Calculated properties

Compound & Space group & Case & expt. & Method & Remark & Result \\
\hline
Pnma PrScO3(001) on Fm-3m PbS(110) & - & - & - & r²SCAN+rVV10 with HSE06 band edges & 4f levels left out & valence band offset ΔEv (positive if lower in PbS) -2.12 eV \\
tetragonal K2Cs2SSe & P4mm & - & - & PET-OMat-S (machine-learned potential) & - & softest optical mode frequency at q = 0 (negative if unstable) -48.34 cm⁻¹ \\
C-type scandium oxide & - & F replacing O adjacent to Si replacing Sc & - & DFT-HSE06 & - & metastable ε(+/2+) − Ev 4.93 eV; metastable Ec − ε(+/2+) 0.77 eV; metastable ε(0/+) − Ev 4.46 eV; metastable Ec − ε(0/+) 1.24 eV; metastable ε(-/0) − Ev 5.28 eV; metastable Ec − ε(-/0) 0.41 eV \\
trigonal WMo3Se4S4(0001) slab & P3m1 & S termination above Mo, S and S, from the bulk band edges & - & DFT-HSE06 & - & valence band maximum below the vacuum level 5.50 eV \\
orthorhombic Ca3P4 & Fdd2 & 300 K & - & DFT-r2SCAN & - & cutoff frequency for 50% of the phonon heat transport 65 cm⁻¹; cutoff frequency for 90% of the phonon heat transport 132 cm⁻¹ \\
rhombohedral nickel(II) sulfide & - & - & NiS (hexagonal NiAs-type, low-temperature phase, P63/mmc): band gap 0.15 eV (single crystal, optical reflectivity) & DFT-HSE06 & - & calculated energy band gap 0.00 eV \\
rhombohedral dicalcium nitride (Ca2N) & R-3m & - & - & r²SCAN+rVV10 & - & layer exfoliation energy 77.0 meV/Å^2; exfoliation energy E_exf 285 meV/atom; single-layer electronic density of states at the Fermi energy 0.49 per eV per atom; Φ_monolayer 3.77 eV; overall nucleus-to-nucleus thickness of the 2D sheet 2.50 Å \\
BaCO3 & Ama2 & - & - & M06-SX & - & calculated widest DOS gap near the Fermi level EF 6.453 eV; calculated gap between the highest occupied and lowest unoccupied levels 6.453 eV \\
largely disordered BaMg on amorphous Al2O3 with 2 O/nm² between them & - & - & - & DFT-r2SCAN & a learned potential made the glass; this method failed its lab check & metal gate effective work function 2.774 eV \\
tetragonal Hf2Si (211)/InSe (0001) (P-6m2) interface & - & - & - & r²SCAN+rVV10 & - & minimum interfacial distance 2.43 Å; interfacial dipole energy -0.94 eV \\
monoclinic SbO(AsO4) & C2/c & - & - & diffusion Monte Carlo on cohesion (with LDA's fixed nodes) & - & E_coh (DMC) 4.30 eV per atom \\
cubic MgIrAgIn(110) slab & F-43m & 9.1 Å thick film & - & r²SCAN+SOC & doubtful: it includes the strain energy of another functional's geometry & specific surface energy 1.07 J m⁻² \\